Calculated properties

[DFT (r2SCAN)] (311) half-Heusler DyPtSb surface, terminated by a half layer of Dy over Sb, from the bulk band edges (remark: 4f levels left out): E_vac − E_VBM = 3.14 eV
[hybrid DFT (HSE06)] (100) orthorhombic KBrO4 surface (Pnma), terminated by O (out of 3 O) over Br, 2 O (out of 3 O), K, O, O, K and 3 O, from the bulk band edges: E_vac − E_VBM = 9.89 eV
[hybrid DFT (HSE06)] Mo2SSe2Te, P substituting for Se (site 2 of 2) in a sheet, 1 in 12 (remark: doubtful): E_vac − E_VBM = 5.26 eV
[DFT-LDA] monoclinic SnI2 (C2/m), isolated sheet, 2-layer slab: E_vac − E_VBM = 6.09 eV [measured: SnI2 (C2/m): surface ionisation energy = 5.64 eV (film, UPS)]
[hybrid DFT (HSE06)] (102) tetragonal BaZnAsF surface (P4/nmm), terminated by ZnF over BaAs, from the bulk band edges: E_vac − E_VBM = 3.72 eV
[hybrid DFT (HSE06)] (11-20) hexagonal Al5C3N surface (P6_3mc), terminated by Al5C3N over Al5C3N, from the bulk band edges: E_vac − E_VBM = 4.69 eV
[DFT (r2SCAN)] (001) tetragonal V2SiO5 surface (I4_1/amd): E_vac − E_VBM = 4.68 eV
[DFT (r2SCAN)] (211) cubic Mg4P6N12Se surface (I-43m), terminated by a half layer of N over N, from the bulk band edges: E_vac − E_VBM = 6.62 eV